| crystal | symmetry | theory | result | lab value |
|---|---|---|---|---|
| LiO2Ta | P63/mmc, hexagonal | r2SCAN | mean linear thermal expansion (100 K) 3.5 ppm/K; mean linear thermal expansion (200 K) 8.7 ppm/K; mean linear thermal expansion (300 K) 11.1 ppm/K; mean linear thermal expansion (400 K) 12.3 ppm/K; mean linear thermal expansion (500 K) 12.9 ppm/K; mean linear thermal expansion (700 K) 13.4 ppm/K | - |
| TiSn7O16 | Immm | r2SCAN | mean linear thermal expansion (1000 K) 5.7 ppm/K; mean linear thermal expansion (1300 K) 5.8 ppm/K | - |
| Co2FeAl | Fm-3m | r2SCAN | mean linear thermal expansion (100 K) 4.0 ppm/K; mean linear thermal expansion (200 K) 7.9 ppm/K; mean linear thermal expansion (300 K) 9.2 ppm/K; mean linear thermal expansion (400 K) 9.9 ppm/K; mean linear thermal expansion (500 K) 10.2 ppm/K; mean linear thermal expansion (700 K) 10.7 ppm/K | - |
| wurtzite MgSe | - | r2SCAN+rVV10 | mean linear thermal expansion (1000 K) 6.4 ppm/K; mean linear thermal expansion (1300 K) 6.4 ppm/K | - |
| ZnWO4 | P2/c | r2SCAN | mean linear thermal expansion (100 K) 5.0 ppm/K; mean linear thermal expansion (200 K) 7.5 ppm/K; mean linear thermal expansion (300 K) 8.7 ppm/K; mean linear thermal expansion (400 K) 9.4 ppm/K; mean linear thermal expansion (500 K) 9.7 ppm/K; mean linear thermal expansion (700 K) 10.1 ppm/K | linear thermal expansion coefficient 8 10⁻⁶/K (powder, along a, 300 K, synchrotron and neutron diffraction) |
| Ru7W | P-6m2, hexagonal | r2SCAN | mean linear thermal expansion (100 K) 3.6 ppm/K; mean linear thermal expansion (200 K) 5.5 ppm/K; mean linear thermal expansion (300 K) 6.1 ppm/K; mean linear thermal expansion (400 K) 6.3 ppm/K; mean linear thermal expansion (500 K) 6.4 ppm/K; mean linear thermal expansion (700 K) 6.6 ppm/K | - |
| GeMgO3 ilmenite | - | r2SCAN | mean linear thermal expansion (1000 K) 10.0 ppm/K; mean linear thermal expansion (1300 K) 10.1 ppm/K | - |
| ilmenite-type MnNiO3 | R-3, rhombohedral | r2SCAN+U | mean linear thermal expansion (1000 K) 9.4 ppm/K; mean linear thermal expansion (1300 K) 9.5 ppm/K | - |